DFT results

We ran an estimate of Ce³⁺'s light (PBEsol ΔSCF and a learned potential's force constants, scaled to measurement) on La3Si6N11 (P4bm) and found that its estimated Ce³⁺ 5d→4f emission energy is 2.31 eV.